Computed values

Formula & Symmetry & Case & experiment & Theory & Remark & Result \\
\hline
Ba6TeSe2S3 & C2/m & 300 K & - & r2SCAN+rVV10 & - & median free path (heat carriers) 41 nm; median speed (heat carriers) 1.8 km/s; median lifetime (heat carriers) 21 ps \\
Li4Ni3Mn3Nb2O16 & P1 & - & - & r2SCAN+U & - & volume 10.4 Å³/atom \\
Al2Pd9Hf & P4/mmm & - & - & DFT-r2SCAN & - & electrons per atom (filled shells, Hf 5d) 2.7; band centre from the Fermi level (filled shells, Hf 5d) -3.11 eV; electrons per atom (filled shells, Pd 4d) 9.3; band centre from the Fermi level (filled shells, Pd 4d) -2.88 eV; electrons per atom (filled shells, Al 3p) 1.9; band centre from the Fermi level (filled shells, Al 3p) -3.87 eV \\
Y2Ir4ZnSn3 & P-4m2 & - & - & DFT-r2SCAN & - & electrons per atom (filled shells, Y 4d) 1.9; band centre from the Fermi level (filled shells, Y 4d) -2.66 eV; electrons per atom (filled shells, Ir 5d) 8.3; band centre from the Fermi level (filled shells, Ir 5d) -2.60 eV; electrons per atom (filled shells, Zn 3d) 10; band centre from the Fermi level (filled shells, Zn 3d) -7.24 eV \\
Pt2Co3 & P-3m1 & -1.5% biaxial strain parallel to (0001) & - & DFT-PBEsol & doubtful & density of states within about 0.2 eV of the Fermi level 0.908 states/eV per atom; spin polarisation near the Fermi level -36.17 %; largest spin moment on one atom 1.852 μB; energy relative to the unstrained cell 10.41 meV/atom \\
PaIBr3 & C2/m & - & - & r2SCAN+rVV10 & - & band centre from the valence band top (filled shells, Br 4p) -3.17 eV \\
C2H2N4O3 & P21/c & - & - & r2SCAN+rVV10 & - & elastic constant (C46) -5.7 GPa \\
LaAc3N4 & Cmmm & - & - & DFT-r2SCAN & - & mean Bader charge (La) 1.83 e; mean Bader charge (Ac) 1.93 e; mean Bader charge (N) -1.90 e \\
ZnCdMg2O4 & I-42m & - & - & GW (G0W0 from r2SCAN) & - & computed band gap 3.64 eV \\
MgIn2O4 & Imma & - & - & DFT-r2SCAN & - & nearest neighbours (In–O) 2.07 Å; nearest neighbours (Mg–O) 2.11 Å \\
Sn3TiO8 & Immm & O_i & - & r2SCAN with HSE06 band edges & further charges may be stable & emission width at 300 K (hole capture at charge -2) 0.70 eV \\
VBaS3 & Cc & - & - & r2SCAN shifted to the HSE06 gap & - & refractive index at 589 nm (nearly perpendicular to the bc plane) 2.79; refractive index at 589 nm (along b) 3.10; refractive index at 589 nm (at 4° from c) 3.24 \\
ZrSc5N6 & C2/m & - & - & DFT-r2SCAN & - & volume 11.5 Å³/atom \\
CrP5O15 & Pc & - & - & r2SCAN+U+rVV10 & - & magnetic moment 0.00 μB/atom \\
HfAg2Ba2Se5 & C2/m & - & - & r2SCAN+rVV10 & - & volume 26.3 Å³/atom \\
cubic SrTe(100) covered by hexagonal WB2(0001) & - & - & - & r2SCAN+rVV10 & this method failed a lab check: work of separation & work of separation 1.33 J/m² \\
Ti4CO2 & I4/mmm & - & - & r2SCAN+rVV10 & - & density 5.10 g/cm³; energy above competing phases 89 meV/atom; cohesive energy 6.67 eV/atom; states at Fermi level 0.62 per eV per atom \\
LuKS2 & P6_3/mmc & - & LuKS2 (R-3m): optical gap = 4.03 eV (at room temperature, by photoluminescence excitation, on Eu-doped single-crystalline platelets) & DFT-HSE06 & - & computed band gap 3.31 eV \\
Tb2SiCl2 & P-3m1 & V_Si & - & r2SCAN+rVV10 with HSE06 band edges & further charges may be stable; 4f levels left out & transition level above valence band (+2/+1) 0.15 eV; transition level below conduction band (+2/+1) 0.03 eV; transition level above valence band (+1/0) 0.18 eV; transition level below conduction band (+1/0) 0.01 eV \\
Ti5Te4 & I4/m & (110) face, 14.3 Å thick & - & DFT-HSE06 & - & work function 3.85 eV \\
TiCsP2S8 & Cc & - & - & r2SCAN+rVV10 shifted to the HSE06 gap & - & computed onset above band gap 0.02 eV; onset of direct absorption at 10 per μm 2.74 eV; direct absorption at 589 nm 0.00 per μm; efficiency of an ideal solar cell 0.5 μm thick by direct absorption 13.4 % \\
Sr4N2HBr & R-3m & - & - & DD-PBE0 & - & computed smallest direct gap 3.339 eV \\
Ru2Sr3O7 & Ccce & - & - & DFT-r2SCAN & - & shear modulus 60 GPa \\
Co2MgCl6 & C2/m & - & - & r2SCAN+U+rVV10 & - & volume 23.7 Å³/atom \\